Simulation summary

Crystal  Symmetry  experimental value  Functional  Result
Ti3CrCo4Si4 (titanium chromium cobalt silicide)  Pm  -  DFT-r2SCAN  maximum zone-center phonon frequency without the nonanalytic correction 462 cm⁻¹
SiO2  R-3c  SiO2 (P42/mnm): highest zone-centre phonon = 966.2 cm⁻¹ (Raman)  DFT-r2SCAN  maximum zone-center phonon frequency without the nonanalytic correction 1190 cm⁻¹; fraction of the full-spectrum IR intensity in the strongest line between 770 and 1250 cm⁻¹ 26 %; IR intensity of the strongest mode between 770 and 1250 cm⁻¹ 713 km/mol per formula unit; summed intensity of all IR-active modes within 770–1250 cm⁻¹ per unit volume 64.02 km/mol per Å³; strongest IR peak position (770–1250 cm⁻¹) 1055 cm⁻¹